Computed values

When C2N4O4S3 (C2/c) at ambient pressure is measured, the volume is 15.61 Å³/atom (293 K, diffraction). When C2N4O4S3 (space group C2/c, no. 15) (at 3 GPa) is calculated with r2SCAN+D3(BJ), the cell volume per atom is 13.0 Å³/atom.

When HgPtCa2As2 (space group Pmmn, no. 59) (start: HSE06) is calculated with G0W0 from HSE06 with spin-orbit coupling, the G₀W₀ margin of the topological class is 0.43 eV, the E_inv (G0W0, negative for inverted bands) is -0.43 eV and the persistent inversion energy in the single-shot GW approximation is -0.43 eV.

When LaCu4As3 (space group P4/mmm) is calculated with DFT-r2SCAN, the number of electrons in occupied 5d states per La atom is 2.1, the number of electrons in occupied 4f states per La atom is 0.2, the lanthanum 4f band centre (filled states only, Fermi level at zero) is -1.71 eV, the number of electrons in occupied 3d states per Cu atom is 9.7, the copper 3d band centre (filled states only, Fermi level at zero) is -3.21 eV and the number of electrons in occupied 4s states per As atom is 1.6.

When WO3 (P21/c) is measured, the band gap is 2.6 eV (bulk). We ran DFT-HSE06 on tungsten(VI) oxide (WO3) (space group Pbcn, no. 60) and found that its theoretical E_gap is 2.70 eV.

We ran DFT-HSE06 on a W_Mo center in Mo2CaO4 (space group Imma, no. 74) (substituted fraction x = 1/8) and found that its theoretical largest spacing between adjacent energy levels near the Fermi level is 1.951 eV, its theoretical highest occupied to lowest unoccupied eigenvalue gap is 1.951 eV, its net spin magnetic moment per cell is 0.000 μ_B and its highest spin moment of any atom is 1.834 μ_B.

We ran DFT-HSE06 on the La_Zr–N_O center in m-zirconium dioxide (remark: shallow levels aren't counted) and found that its most negative thermodynamically stable charge state is -2 e.

We ran DFT-r2SCAN on ordered Zr0.5Ti0.5C (space group R-3m, no. 166) and found that its K0 is 241 GPa.

We ran DFT-r2SCAN on silver metagermanate (Ag2GeO3) (space group Cmc21, no. 36) and found that its calculated density is 6.51 g/cc and its E_compound − E_competing phases is 43 meV/atom.

When RhNi3Y2 (space group R-3m, no. 166) is calculated with DFT-r2SCAN, the shortest Ni–Ni bond length is 2.51 Å, the NN Ni–Rh separation is 2.60 Å and the NN Y–Rh separation is 2.96 Å.

When amorphous Sn–In–Ga–O (23 at.% Sn, 8.8 at.% In, 3.5 at.% Ga and 64.6 at.% O) is calculated with r2SCAN+rVV10 (remark: a learned potential made the glass), the harmonic specific heat at 500 K is 0.444 J/(g K) and the harmonic specific heat at 600 K is 0.458 J/(g K).

We ran DFT-r2SCAN on PbK4O4 (space group P-1, no. 2) (evaluated at temperature T = 300 K) and found that its κ_lat (a axis) is 1.3 W/m-K, its phonon thermal conductivity along b is 1.2 W/m-K and its phonon thermal conductivity parallel to c is 1.1 W/m-K.

When Ca5V3O13 (space group P63/m) is calculated with DFT-HSE06, the theoretical minimum direct band gap is 3.45 eV.

When thulium oxyiodide (TmOI) (space group P4/nmm, no. 129) is calculated with r2SCAN+rVV10 shifted to the HSE06 gap, the ordinary refractive index at 589 nm is 2.25 and the c-axis refractive index at 589 nm is 2.10.

We ran DFT-r2SCAN on Nb8Ta3 (space group C2/m, no. 12) and found that its shortest Nb–Nb bond length is 2.80 Å and its NN Ta–Nb separation is 2.83 Å.

When AlY (space group Cmcm, no. 63) is calculated with DFT-HSE06 (remark: doubtful: it relaxed to a cell whose proportions differ from the given one's by over 8%), the K0 is 39 GPa.

We ran RPBE on a (112) slab of Fe2ThSiC (space group Cmcm, no. 63) and found that its adsorption energy of atomic hydrogen at the GGA-RPBE level is -0.93 eV.

Experiment gives unstrained TaPd2 (Immm) a volume of 15.36 Å³/atom (diffraction). When TaPd2 (space group Cmcm) (+1.6% biaxial strain in the (001) plane) is calculated with DFT-PBEsol, the cell volume per atom is 15.7 Å³/atom.

When Ag5F (space group Cm, no. 8) is calculated with DFT-r2SCAN, the unscreened free-carrier plasma energy ħω_p is 5.68 eV, the minimum unscreened ħω_p over polarizations is 4.46 eV, the lowest bulk plasmon energy is 2.93 eV, the interband transition threshold is 0.38 eV, the spectral width of the transmission window above the plasmon is 0.00 eV and the plasmonic quality factor −ε1/ε2 at 633 nm is 1.3.

When the (11-20) surface of ScNiSn (space group P-62m) (ending in 2 Sc over Sn) is calculated with DFT-r2SCAN, the electron work function is 3.73 eV.

We ran DFT-r2SCAN on CrMoV2 (space group Imm2, no. 44) and found that its net magnetic moment μ is 0.04 Bohr magnetons per atom.

When Y4Sr3S8 (space group C2/m, no. 12) is calculated with DFT-HSE06, the theoretical E_gap is 0.00 eV.

When ZnAu2F8 (space group C2/m) is calculated with r2SCAN+rVV10, the me* is 1.30 mₑ.

We ran r2SCAN+rVV10 on amorphous AsSbTeSe (atomic ratio As:Sb:Te:Se = 10:20:17:53) (remark: a learned potential made the glass; this method failed its lab check; its conductivities tend to be low) and found that its thermal conductivity at 300 K from Allen-Feldman theory is 0.153 W/m-K and its α(300 K) is 0.119 mm²/s.

We ran r2SCAN with spin–orbit coupling on hole transport in thallium(I) carbonate (Tl2CO3) (space group C2/m, no. 12) and found that its thermoelectric power at 300 K and a carrier density of 1e+18 cm⁻³ is 645 μV K⁻¹, its thermoelectric power at 300 K and a carrier density of 1e+19 cm⁻³ is 448 μV K⁻¹, its thermoelectric power at 300 K and a carrier density of 1e+20 cm⁻³ is 255 μV K⁻¹ and its thermoelectric power at 300 K and a carrier density of 1e+21 cm⁻³ is 90 μV K⁻¹.